Simulation summary

r2SCAN+U run on BaSrCuO3 (C2/m) finished: mean net atomic charge of Ba from Bader analysis = 1.50 e, mean net atomic charge of Sr from Bader analysis = 1.57 e, mean net atomic charge of Cu from Bader analysis = 0.94 e, mean net atomic charge of O from Bader analysis = -1.33 e
r2SCAN+rVV10 run on MgKCsCl4 (No. 11) finished: me* = 0.43 mₑ
HSE06+D3(BJ) run on alpha-tetrathiafulvalene (C6H4S4) (No. 14), under biaxial strain of +0.5% in the (001) plane (remark: doubtful) finished: me* = 1.33 mₑ
DFT-r2SCAN run on Zr4GeC2Bi (No. 187) finished: ε2^inter(0.5 eV) = 49, ε2^inter(0.75 eV) = 34, ε2^inter(1 eV) = 30, ε2^inter(1.25 eV) = 25, ε2^inter(1.5 eV) = 19, ε2^inter(2 eV) = 15
DFT-r2SCAN run on Ag2NiMg8 (No. 12) finished: Vzz(Ni) = 1.07 ×10²¹ V/m², ηQ(Ni) = 0.88, Ni quadrupolar coupling constant CQ (absolute value) = 4.19 MHz, highest-frequency Ni NQR line = 2.35 MHz, Vzz(Ag) = 2.72 ×10²¹ V/m², ηQ(Ag) = 0.70
DFT-r2SCAN run on Au7MgSr2 (No. 115) finished: real part of the dielectric constant at a wavelength of 633 nm = -8.0, imaginary permittivity ε″ at 633 nm = 10
DFT-HSE06 run on α-GaPO4 (P3121) finished: calculated band-gap energy = 6.69 eV; vs expt.: band gap 7.1 eV
DFT-r2SCAN run on Ga2NiCe (No. 65) finished: logarithmic volume derivative of the magnetic moment = 1.46, bulk modulus (K) = 85.6 GPa
r2SCAN+rVV10 run on CdZnTeSe (I212121) finished: me* = 0.11 mₑ
DFT-HSE06 run on W2UNa2O10 (No. 2) finished: calculated band-gap energy = 4.11 eV
a dielectric-dependent hybrid+SOC run on BaTiO3/K0.5Na0.5SbO3 on SrTiO3(001) finished: VBO (BaTiO3 − K0.5Na0.5SbO3) = 0.927 eV, calculated Eg(BaTiO3) = 3.203 eV, calculated Eg(K0.5Na0.5SbO3) = 2.540 eV
r2SCAN+rVV10 run on CoPa(111) surface (No. 63), treated as non-magnetic (remark: perhaps lowered by a distortion) finished: surface energy σ = 1.67 J/m²